| compound | space group | system | functional | remark | result | experiment |
|---|---|---|---|---|---|---|
| GaInSe$_{2}$S | Cmc2$_{1}$ | - | rev-vdW-DF2 | - | net magnetization 0.00 μB per atom | - |
| CoNi2Be3 | P4/mmm | partner: Cu(111) | r²SCAN | - | r2SCAN work of adhesion to Cu(111) 3.47 J m⁻²; r2SCAN wetting ratio with Cu(111) 1.11 | - |
| amorphous Sn77In17Al6 oxide | - | - | r2SCAN with HSE06's shift | a learned potential made the glass | n(633 nm) 2.067 | - |
| lanthanum niobate (LaNbO$_{4}$) | I4$_{1}$/a | - | PBEsol | - | cell volume per atom 13.8 A^3/atom | LaNbO4 (C2/c): volume = 13.85 Å³/atom (diffraction) |
| WMoC | P-3m1 | - | r²SCAN | - | average DOS within approximately ±0.2 eV of the Fermi level 0.462 states/eV per atom; orientationally averaged unscreened plasma frequency 5.783 eV; Drude ħω_p (ab-plane component) 5.819 eV; ħω_p,c 5.710 eV; mean ρ$_{0}$ × λ over crystal directions 9.067 10⁻¹⁶ Ω m²; in-plane ρ$_{0}$ × λ (⊥ c) 8.859 10⁻¹⁶ Ω m² | - |
| Si-Ca-B-O glass (cation ratio Si:Ca:B = 64:28:8) | - | - | r2SCAN with HSE06's shift | a learned potential made the glass | computed Tauc band gap 6.620 eV; n(633 nm) 1.566 | - |
| ScAl2CON | R-3m | electrons | r2SCAN + SOC | The undoped crystal's own electrons and holes change the coefficient by 10 μV/K or more up to 10¹⁹ per cm³ at 600 K and up to 10²⁰ at 900 K, and the second set's often at heavier doping and lower temperature too. Those values, of which some even have their sign reversed, hang on the gap, and on giving electrons and holes the same relaxation time. r2SCAN usually makes a gap too narrow. HSE06 gives these bands a gap of 1.08 eV | Seebeck coefficient α for a doping density of 1e+18/cm³ at 900 K 147 μV K⁻¹; Seebeck coefficient α for a doping density of 1e+19/cm³ at 900 K 98 μV K⁻¹; Seebeck coefficient α for a doping density of 1e+20/cm³ at 900 K -266 μV K⁻¹; Seebeck coefficient α for a doping density of 1e+21/cm³ at 900 K -210 μV K⁻¹ | - |
| rock-salt ScSe | Fm-3m | at 600 K | r²SCAN | - | 50% quantile of the κ$_{L}$-weighted phonon frequency distribution 83 cm^-1; 90% quantile of the κ$_{L}$-weighted phonon frequency distribution 194 cm^-1 | - |
| Zn$_{5}$Mn$_{2}$ | - | film, in (001) orientation,, thickness ≈ 10 Å, indexed as {11-23} in the underlying hexagonal cell | HSE06 | not the ground state | computed energy gap 0.00 eV | - |
| SnAg$_{2}$SrSe$_{4}$ | I222 | - | HSE06 + SOC | - | c-axis electrical conductivity per relaxation time σ/τ of the undoped material at room temperature 2.6e-06 ×10¹⁸ per Ω m s; c-axis electrical conductivity per relaxation time σ/τ of the undoped material at 600 K 0.0030 ×10¹⁸ per Ω m s; c-axis electrical conductivity per relaxation time σ/τ of the undoped material at 900 K 0.041 ×10¹⁸ per Ω m s | - |
| La8PdGa2 | C2/m | - | r²SCAN | - | bulk modulus B$_{0}$ 39 GPa | - |
| ZnHgTe$_{2}$ | P$\bar{4}$m2 | Te self-interstitial | r2SCAN+rVV10 with HSE06 band edges | - | 300 K emission peak width (FWHM) for capture of a CBM electron by the +1 charge state 0.23 eV | - |
| LaCuAu4Ga2 | R-3m | - | r²SCAN | - | ⟨V$_{Bader}$⟩(La) 21.7 Å³; ⟨V$_{Bader}$⟩(Cu) 11.1 Å³; ⟨V$_{Bader}$⟩(Au) 22.6 Å³; ⟨V$_{Bader}$⟩(Ga) 14.7 Å³ | - |
| Bi$_{2}$La$_{2}$TeSe | P4mm | - | HSE06 | - | computed energy gap 0.00 eV | - |
| AuV | Pmma | - | PET-OMAD-S (machine-learned potential) | - | formation energy from the elements -0.01 eV atom⁻¹ | - |
| AlGaBa | C2 | - | r²SCAN | - | formation energy from the elements -0.40 eV atom⁻¹ | - |
| Cs$_{2}$SiS$_{3}$ | C2/m | -2.25% strain applied along the [010] axis | r2SCAN+D4 | - | lowest ω$_{opt}$(Γ) (< 0 if imaginary) 29.59 cm^-1; relative permittivity ε$_{r}$ (electronic contribution, averaged over directions) 3.348; isotropically averaged refractive index n(λ → ∞) 1.830 | - |
| ZnWV | P3m1 | - | PBEsol | - | average DOS within approximately ±0.2 eV of the Fermi level 0.771 states/eV per atom; mean magnitude of the group velocity on the Fermi surface 2.959 10⁵ m/s | - |
| Pd$_{12}$Mo | Im$\bar{3}$ | - | LDA | - | average DOS within approximately ±0.4 eV of the Fermi level 1.216 states/eV per atom | - |
| Ru$_{3}$Sc$_{5}$ | P6$_{3}$/mcm | - | r2SCAN with the coupling to phonons | - | Sommerfeld coefficient γ (r2SCAN, SOC-corrected where applicable) 18.85 mJ/(mol K²) | - |
| cadmium cyanamide (CdCN$_{2}$) | R$\bar{3}$m | - | MGGAC | - | computed energy gap 3.08 eV | - |
| Ni$_{3}$Zr$_{3}$Sb$_{4}$ | I$\bar{4}$3d | - | r²SCAN | - | bulk modulus B$_{0}$ 128 GPa | - |
| C13H12AlCl3N2 | No. 2 | - | r2SCAN+rVV10 shifted to the HSE06 gap | - | long-wavelength refractive index 1.76; high-frequency dielectric constant 3.08; refractive index n (λ = 589 nm) 1.80; double refraction at long wavelengths 0.237; refractive-index anisotropy at 589 nm 0.279; Abbe value 21 | - |
| double perovskite SmSr$_{2}$SbO$_{6}$ | - | - | r²SCAN | - | F$_{vib}$(50 K) 56 meV/atom; F$_{vib}$(100 K) 54 meV/atom; F$_{vib}$(200 K) 42 meV/atom; F$_{vib}$(298 K) 22 meV/atom; F$_{vib}$(600 K) -78 meV/atom; F$_{vib}$(1000 K) -267 meV/atom | - |
| GaAuCd$_{2}$Te$_{4}$ | I$\bar{4}$2m | - | r2SCAN+rVV10 | - | in-plane (ab) hole effective mass 0.55 m_e; m*$_{h}$,∥c 0.33 m_e | - |
| orthorhombic bismuth tantalate(010) surface | - | - | r²SCAN | - | surface energy γ 0.73 J m⁻² | - |
| Ag$_{2}$Au$_{4}$Pd$_{5}$(010) surface | P$\bar{1}$ | 4.8 Å thick | HSE06 | - | computed energy gap 0.00 eV | - |
| NbAg$_{3}$Se$_{4}$ | P$\bar{4}$3m | - | r2SCAN+rVV10 | - | avg. Bader charge (Ag) 0.26 e; avg. Bader charge (Nb) 1.61 e; avg. Bader charge (Se) -0.60 e | - |
| SrAgCuGe2 | F222 | - | HSE06 | - | cell volume per atom 20.3 A^3/atom | - |
| PaRbS$_{3}$ | Pm$\bar{3}$m | F incorporated on the S sublattice, defect formation energy minimized over growth conditions | r2SCAN+rVV10 with HSE06 band edges | - | defect formation energy at mid-gap 0.23 eV | - |
| orthorhombic magnesium tin nitride | - | neutral vacancy on the Sn sublattice, Sn-rich | r²SCAN | - | variation of the total magnetic moment 0.0 μB | - |
| Ru$_{5}$V$_{2}$Ge | Pbam | - | r²SCAN | - | plasma frequency 2.81 eV; Fermi velocity v$_{F}$ (rms) 2.75 ×10⁵ m/s; bulk resistivity × electron mean free path 18.7 ×10⁻¹⁶ Ω m²; minimum plasma frequency 2.26 eV; maximum plasma energy ħω_p 3.25 eV; figure of merit ρλ along the optimal transport axis 13.6 ×10⁻¹⁶ Ω m² | - |